{"formula": "tetragonal Ag₃CuS₂", "sg": "I4₁/amd", "xc": "DFT (r2SCAN)", "average Ag Bader charge [e]": 0.39, "average Cu Bader charge [e]": 0.38, "average S Bader charge [e]": -0.77}
{"formula": "monoclinic CsKF₃", "sg": "P2₁/m", "xc": "DFT (r2SCAN)", "mh at 11° to [100] [m0]": 24, "hole effective mass along the b axis [m0]": 41}
{"formula": "monoclinic CaAl₃AmO₇", "sg": "P2₁", "xc": "DFT (r2SCAN)", "saturation magnetisation μ_0M_s [T]": 0.46}
{"formula": "orthorhombic Ta₃B₄", "sg": "Immm", "xc": "DFT (r2SCAN)", "cell parameter a [Å]": 3.136, "lattice parameter b [Å]": 3.289, "unit-cell edge length c [Å]": 14.02, "density ρ [g/cc]": 13.46, "average nearest-neighbor distance ⟨dNN⟩ [Å]": 2.065, "experiment": "a = 3.133 Å (on the paper's own axes), density 13.5 g/cm³ (D7b, orthorhombic)"}
{"formula": "rhombohedral ZrSe₂", "sg": "R3̄m", "xc": "SCAN+rVV10", "E_form [eV atom⁻¹]": -1.5}
{"formula": "Cu2MgGeTe4", "sg": "I-42m", "case": "holes", "xc": "r2SCAN + spin-orbit coupling", "remark": "The undoped crystal's own electrons and holes change the coefficient by 10 μV/K or more up to 10¹⁸ per cm³ at 300 K, up to 10¹⁹ at 600 K and up to 10²⁰ at 900 K, and the second set's often at heavier doping and lower temperature too. Those values hang on the gap, and on giving electrons and holes the same relaxation time. r2SCAN usually makes a gap too narrow. HSE06 gives these bands a gap of 0.71 eV", "thermoelectric power at 900 K and a carrier density of 1e+18 cm⁻³ [μV/K]": 14, "thermoelectric power at 900 K and a carrier density of 1e+19 cm⁻³ [μV/K]": 75, "thermoelectric power at 900 K and a carrier density of 1e+20 cm⁻³ [μV/K]": 205, "thermoelectric power at 900 K and a carrier density of 1e+21 cm⁻³ [μV/K]": 101}
{"formula": "LaSeF", "sg": "P63/mmc", "case": "F vacancy", "xc": "hybrid DFT (HSE06)", "(0/+1) level relative to the valence band maximum [eV]": 2.61, "donor ionization energy (0/+1) [eV]": 0.02}
{"formula": "LiMn2(PO4)2·2H2O", "sg": "P1", "xc": "r2SCAN+U", "nearest-neighbour bond length d(H–O) [Å]": 0.98, "nearest-neighbour bond length d(P–O) [Å]": 1.53, "nearest-neighbour bond length d(Mn–O) [Å]": 1.88, "nearest-neighbour bond length d(Li–O) [Å]": 1.95}